## Cs2ScAlC4O12 (P-1)
HSE06 results
energy of formation: -2.12 eV/atom

## Co1 F4 Sn1 (C2)
r2SCAN+U results
net moment: 0.00 μB/atom

## Sn2 Te1 Ti8 (C2/m)
r²SCAN results
plasma frequency: 1.02 eV
rms Fermi velocity: 1.18 ×10⁵ m/s
resistivity times mean free path: 64.1 ×10⁻¹⁶ Ω m²
lowest plasma frequency: 0.92 eV
highest plasma frequency: 1.12 eV
resistivity times mean free path along best axis: 52.5 ×10⁻¹⁶ Ω m²

## cinnabar (HgS) (P3221), Ag on Hg's site
r2SCAN+rVV10 with HSE06 band edges results
zero phonon line (electron capture at charge 0): 1.46 eV
relaxation energy (electron capture at charge 0): 0.30 eV
mean phonon energy (electron capture at charge 0): 21 meV
lower bound on the Huang Rhys factor (electron capture at charge 0): 14.6
classical barrier to nonradiative capture (electron capture at charge 0): 1.11 eV
emission peak if radiative (electron capture at charge 0): 1.16 eV

## Sr3Ag4Ga4 (Immm)
r²SCAN results
states at the Fermi level per eV per atom of its element (Sr 4d): 0.47
states at the Fermi level per eV per atom of its element (Ag 4d): 0.069
states at the Fermi level per eV per atom of its element (Ga 4s): 0.038
states at the Fermi level per eV per atom of its element (Ga 4p): 0.73

## Ag2 Hf1 Pd5 (I4/mmm)
r²SCAN results
electrons per atom (filled shells, Hf 5d): 2.7
band centre from the Fermi level (filled shells, Hf 5d): -3.46 eV
electrons per atom (filled shells, Pd 4d): 9.3
band centre from the Fermi level (filled shells, Pd 4d): -3.02 eV
electrons per atom (filled shells, Ag 4d): 9.8
band centre from the Fermi level (filled shells, Ag 4d): -4.64 eV

## Cu1 P3 Sr2 Zn2 (P6₃/mmc)
Boltzmann equation in the hybrid HSE06 results
share of the lattice thermal conductivity that is tunnelling between modes at 300 K by the Boltzmann equation in HSE06: 3.58 %
ratio of the best direction's lattice thermal conductivity to the worst's at 300 K by the Boltzmann equation in HSE06: 1.76
lattice thermal conductivity in its worst direction at 300 K by the Boltzmann equation in HSE06: 3.69 W/(m K)
mean width of the phonons, as a share of their frequency, at 300 K by the Boltzmann equation in HSE06: 1.90 %
mean lattice thermal conductivity in HSE06 at 300 K: 5.57 W/(m K)

## Al3 Au1 Ba2 Zn4 (P-4m2)
r²SCAN results
resistivity times mean free path along worst axis: 31.0 ×10⁻¹⁶ Ω m²

## Br1 S2 Sb2 Sc1 Se2 (C2/m), +2% uniaxial strain along [010]
r2SCAN+D3(BJ) results
longest distance from Se to its first shell of neighbours: 2.691 Å
mean transverse strain: -0.856 %

## Mg1 O12 Ru3 Sr4 (Im-3m)
r²SCAN results
energy of formation: -2.23 eV/atom

## K2HgCdF6 (P21/c)
r²SCAN results
energy above hull: 4 meV/atom
cohesive energy: 3.29 eV/atom
density: 5.03 g/cm³
formation energy with spin-orbit coupling: -2.431 eV/atom

## Si2 Te3 (C2), temperature: 600, bands: hse06, carriers: electrons, doping: 19
strained cells' stresses (r2SCAN+rVV10) results
longitudinal modulus, as AMSET was given it: 32 GPa

## Co1 La1 P1 (I4₁md)
r²SCAN results
absorption of a small sphere in water (400 to 700 nm): 15 μm²/μm³
absorption of a small sphere in water (700 to 1350 nm): 4.1 μm²/μm³

## Pt₃In/ZnO (0001) Schottky contact
r2SCAN with HSE06 band edges results
remark: this method failed its lab check
electron barrier: 0.78 eV
hole barrier: 1.72 eV

## As1 Sb1 (R3m)
r2SCAN+rVV10 results
bulk over shear modulus: 1.49
longitudinal sound speed: 3.65 km/s
transverse sound speed: 2.17 km/s
mean sound speed: 2.40 km/s
Debye temperature: 242 K
minimum lattice thermal conductivity: 0.51 W/(m K)

## Au1 Cl1 K4 O1 (Cmcm)
r2SCAN+rVV10 results
energy of formation: -1.20 eV/atom

## C2Cl2FNS (P212121), +3.6% biaxial strain in the (001) plane
HSE06+D3 results
lattice constant a: 6.195 Å
lattice constant b: 8.740 Å
lattice constant c: 11.28 Å
density: 1.740 g/cm³
mean distance to the nearest neighbour: 1.456 Å
shortest distance from Cl to its first shell of neighbours: 1.742 Å
measured: C2Cl2FNS (P212121): a = 5.933, b = 8.387, c = 11.57 Å (193 K, diffraction, on the paper's own axes)

## VAu5Ag2 (I4/mmm)
PBEsol results
lowest optical phonon at the zone centre (negative if imaginary): 65.26 cm⁻¹

## Mg1 Nb2 O6 (P4₂/mnm), (100) slab, 3 O termination above MgNb₂, from the bulk band edges
r²SCAN results
surface ionization energy: 7.97 eV

## Mg2 O6 Sn1 Ti1 (R3)
RPA@r2SCAN results
energy of formation: -2.76 eV/atom

## Ca1 Cu3 Ga2 O12 Ru2 (C2/m)
r2SCAN+U results
energy of formation: -1.57 eV/atom

## La2 Mg5 Y1 (I4/mmm)
r²SCAN results
interband ε2 (0.5 eV): 61
interband ε2 (0.75 eV): 50
interband ε2 (1 eV): 35
interband ε2 (1.25 eV): 30
interband ε2 (1.5 eV): 25
interband ε2 (2 eV): 20

## Cl6 Mg1 Na1 Pu1 (P-31c)
r2SCAN+U results
mean Bader basin volume (Na): 9.9 Å³
mean Bader basin volume (Mg): 5.5 Å³
mean Bader basin volume (Pu): 20.6 Å³
mean Bader basin volume (Cl): 33.7 Å³

## scheelite SrWO₄
RPBE results
calculated band gap: 4.50 eV